RhScTe (F-43m, #216) / r2SCAN + spin-orbit coupling (remark: The undoped crystal's own electrons and holes change the coefficient by 10 μV/K or more up to 10¹⁹ per cm³ at 900 K, and the second set's often at heavier doping and lower temperature too. Those values hang on the gap, and on giving electrons and holes the same relaxation time. r2SCAN usually makes a gap too narrow. HSE06 gives these bands a gap of 0.91 eV) / 600 K thermoelectric power (TEP) without doping 134 μV/K / 900 K thermoelectric power (TEP) without doping 108 μV/K
H3STl (Pmc2_1, #26) / r2SCAN+rVV10 / enthalpy of formation -0.14 eV/atom
Fe5O4F8 (Cmmm) / HSE / magnitude of the largest Fe magnetic moment within atomic spheres 4.07 Bohr magnetons / magnitude of the largest F magnetic moment within atomic spheres 0.15 Bohr magnetons
Ag7BiMg2Sn2 (Cmmm, #65) / r²SCAN / volume-normalised absorption cross-section of a small spherical particle in water over 400–700 nm 17 μm²/μm³ / volume-normalised absorption cross-section of a small spherical particle in water over 700–1350 nm 4.2 μm²/μm³
CuSiSr2 (R3m, #160) / HSE / density of states N(E) averaged over approximately E_F ± 0.4 eV 0.528 states/eV per atom
Cl6CsRhTl (P312, #149) / r2SCAN+rVV10 / m_e* (DOS) 8.6 m_0 / effective conduction band density of states (300 K) 6.3e+20 cm⁻³ / CB1–CB2 separation within the CBM spin channel 1.02 eV / density-of-states mass m_d* for holes 19 m_0 / effective density of states at the valence band edge at 300 K 2e+21 cm⁻³ / valence-band separation E_v1 − E_v2 within the VBM spin channel 0.93 eV
C3Ti2W2 (R-3m, #166) / HSE / enthalpy of formation -0.33 eV/atom
ordered In0.25Ga0.75N (Cm, #8), light: 520, lifetime: 1, gap: HSE06, bands: semilocal, shift: -0.2 / HSE06, with r2SCAN's spin-orbit correction and a shift set by hand (remark: with an input set by hand) / calculated absorber band gap in the cell 2.08 eV; vs measured: In0.25Ga0.75N (alloy, P63mc): band gap 2.55 eV (film, 105 nm, 295 K, optical transmission)
Pr2Rh3Si (R-3m, #166) / r²SCAN / volume-normalised absorption cross-section of a small spherical particle in water over 400–700 nm 14 μm²/μm³ / volume-normalised absorption cross-section of a small spherical particle in water over 700–1350 nm 4.4 μm²/μm³
ClKO2 (C2/c, #15) / HSE / calculated VBM–CBM gap 4.70 eV
AgLaSnTe3 (P2_1/m, #11), free carriers (electrons) / HSE06 + spin-orbit coupling / 900 K Seebeck coefficient when doped to 1e+18 carriers per cubic centimeter -646 μV/K / 900 K Seebeck coefficient when doped to 1e+19 carriers per cubic centimeter -470 μV/K / 900 K Seebeck coefficient when doped to 1e+20 carriers per cubic centimeter -277 μV/K / 900 K Seebeck coefficient when doped to 1e+21 carriers per cubic centimeter -101 μV/K
AsCu3Se4 (Fmm2, #42) / r²SCAN / calculated VBM–CBM gap 0.00 eV; vs measured: AsCu3Se4 (I-42m): band gap 0.88 eV (298 K)
B2 TiNi (Pm-3m) / r2SCAN+rVV10 (remark: doubtful) / ΔE (vs. P4/nmm phase) -54.39 meV/atom
Co2Ni9As (P4/mmm) / PBEsol+DMFT / maximum PM-phase persistent d-shell moment 1.387 Bohr magnetons / largest instantaneous d-electron local moment 1.785 Bohr magnetons / ratio of the quasiparticle effective mass to the band mass 2.822
wurtzite GaN (P6_3mc, #186), F(i)–As(N) complex / HSE (remark: As_N–F_i can rearrange into a lower defect; the host may rearrange around As_N–F_i(+3); shallow levels aren't counted) / upper limit of the stable charge-state range 3 e
Bi3Te (Pmm2, #25) / r2SCAN+rVV10 / average Bader volume of Bi 32.9 Å³ / average Bader volume of Te 36.2 Å³